Simulation summary

Q: What does HSE03 give for orthorhombic Pb3ZrTi2O9 (Pmm2, no. 25) (uniaxial strain ∥ [100]: +1.5%)?
A: The computed band gap is 3.1 eV.

Task: estimate the PET-OMAD-S (machine-learned potential) result for cubic K5Na3S4 (P-43m, no. 215).
Answer: bulk elastic modulus 23 GPa

Task: estimate the r2SCAN+rVV10 result for La12Ni3Zn4 (R3).
Answer: crystal density 6.56 g/cm3, energy relative to competing phases 58 meV atom⁻¹, cohesive energy (E_coh) 3.98 eV atom⁻¹ and density of states at the Fermi energy 1.08 per eV per atom

Q: What does r2SCAN+rVV10 give for RhPo6Cl3 (R-3c)?
A: The volume per atom is 31 Å3/atom.

Q: What does r2SCAN+U give for orthorhombic NaW2O6 (Cmcm, no. 63)?
A: The crystal density is 7.19 g/cm3, the energy relative to competing phases is 96 meV atom⁻¹ and the density of states at the Fermi energy is 0.10 per eV per atom.

Q: What does PBEsol give for hexagonal TiNbN2 (P-6m2, no. 187)?
A: The ρ(300 K) is 34 μΩ cm.

Task: estimate the r2SCANh result for cubic Ra2CdWO6 (Fm-3m, no. 225).
Answer: computed direct band gap 4.54 eV, crystal density 9.34 g/cm3 and energy relative to competing phases -46 meV atom⁻¹

Q: What does PBEsol give for rhombohedral In2AlGaO6 (R3, no. 146)?
A: The CBM effective mass is 0.22 m_e.

Task: estimate the r2SCAN+rVV10 result for monoclinic Rb2Cd2O3(111) surface (C2/m, no. 12).
Answer: surface ionization energy 4.0 eV

Q: What does r2SCAN give for C14 Laves phase Li2Ca?
A: The volume per atom is 28 Å3/atom.
When it is measured, the volume is 28.97 Å³/atom (diffraction).

Task: estimate the r2SCAN result for KIr2As2 (I4/mmm).
Answer: enthalpy of formation -0.5 eV atom⁻¹

Task: estimate the PBEsol result for hexagonal Ti2CSe (P6_3/mmc, no. 194).
Answer: resistivity of a square wire of width 8 nm at room temperature 47.1 μΩ cm